Task: estimate the r2SCAN+rVV10 result for Hf4CN2S2 in P-3m1.
Answer: cell volume per atom 14.7 Å³/atom

Task: estimate the LDA result for 2H-tin disulfide in P-3m1.
Answer: cell volume per atom 21.7 Å³/atom

Q: What does PBEsol give for antifluorite potassium telluride?
A: The cell volume per atom is 44.3 Å³/atom.
Measurements on K2Te (Fm-3m) find a volume of 46.50 Å³/atom (diffraction).

Task: estimate the r2SCAN+U result for Ac2AlTiO6 in I4/mmm.
Answer: cell volume per atom 12.3 Å³/atom

Task: estimate the r²SCAN result for SrNbN2 in R-3m.
Answer: cell volume per atom 13.3 Å³/atom

Task: estimate the r²SCAN result for NaAlSnS4 in I-4.
Answer: cell volume per atom 25.7 Å³/atom

Task: estimate the r²SCAN result for Y4Ag4O9 in R3m.
Answer: cell volume per atom 15.3 Å³/atom

Q: What does r²SCAN give for NaLi4CuN2 in P6/mmm?
A: The cell volume per atom is 12.0 Å³/atom.

Q: What does r2SCAN+rVV10 give for Cs3PoBr in P3m1?
A: The cell volume per atom is 53.5 Å³/atom.

Q: What does r²SCAN give for Pt2ZrSi in Cmcm?
A: The cell volume per atom is 16.1 Å³/atom.

Q: What does r²SCAN give for Sr2CaWO6 in P21/c?
A: The cell volume per atom is 13.9 Å³/atom.
When Sr2CaWO6 (P21/c) is measured, the volume is 13.84 Å³/atom (293 K, diffraction).

Q: What does PET-OMAD-S (machine-learned potential) give for AuTa in P4/mmm?
A: The cell volume per atom is 16.9 Å³/atom.

Q: What does PET-OMAD-S+D3(BJ) (machine-learned potential) give for NaCl-type calcium sulfide ((001) in-plane biaxial strain of -0.75%)?
A: The cell volume per atom is 21.2 Å³/atom.
Experiment gives unstrained CaS (Fm-3m) a volume of 23.03 Å³/atom (diffraction).

Task: estimate the r2SCAN+rVV10 result for NbKrBr5 in P-1.
Answer: cell volume per atom 32.4 Å³/atom

Task: estimate the PBE result for ordered FeSe0.5S1.5 in Pm.
Answer: cell volume per atom 14.3 Å³/atom

Task: estimate the r2SCANh result for TlAcSe2 in R-3m.
Answer: cell volume per atom 34.6 Å³/atom

Q: What does PBE give for La5Tl3I in P63/mcm?
A: The cell volume per atom is 33.5 Å³/atom.

Q: What does r²SCAN give for CeSc3Al4 in R-3m?
A: The cell volume per atom is 20.8 Å³/atom.

Q: What does r²SCAN give for ScNbC2 in P4/mmm (spin-paired calculation)?
A: The cell volume per atom is 11.7 Å³/atom.

Q: What does r²SCAN give for Zr2Cu3Zn2 in R-3m?
A: The cell volume per atom is 15.6 Å³/atom.

Q: What does r2SCAN+U give for Rb2Co2O5 in C2/m?
A: The cell volume per atom is 17.6 Å³/atom.

Task: estimate the PBEsol result for BaAl4 in I4/mmm.
Answer: cell volume per atom 22.9 Å³/atom

Q: What does r²SCAN give for BaPtCd in Pnma?
A: The cell volume per atom is 26.5 Å³/atom.

Q: What does r²SCAN give for Fe2RhP in I-4?
A: The cell volume per atom is 12.1 Å³/atom.

Task: estimate the r2SCAN+U result for CoF4 (cobalt tetrafluoride) in P1.
Answer: cell volume per atom 15.4 Å³/atom

Task: estimate the PBEsol result for LiVF4 in I41md ((100) in-plane biaxial strain of +2.4%).
Answer: cell volume per atom 11.1 Å³/atom

Task: estimate the r²SCAN result for Cs2AsF5 in Cmcm.
Answer: cell volume per atom 20.4 Å³/atom

Task: estimate the MACE-MPA-0 (machine-learned potential) result for GaBAsSb in R3m ((0001) in-plane biaxial strain of +2.4%).
Answer: cell volume per atom 21.7 Å³/atom

Q: What does PBEsol give for AgScO2 in P63/mmc?
A: The cell volume per atom is 13.5 Å³/atom.

Q: What does PBEsol give for HfTiC in Cmmm?
A: The cell volume per atom is 14.4 Å³/atom.

Task: estimate the vdW-DF-cx result for rock-salt potassium bromide in Fm-3m.
Answer: cell volume per atom 36.0 Å³/atom
Experimentally, it has a volume of 35.94 Å³/atom (diffraction).

Q: What does revTPSS give for CdAgSb in F-43m?
A: The cell volume per atom is 23.6 Å³/atom.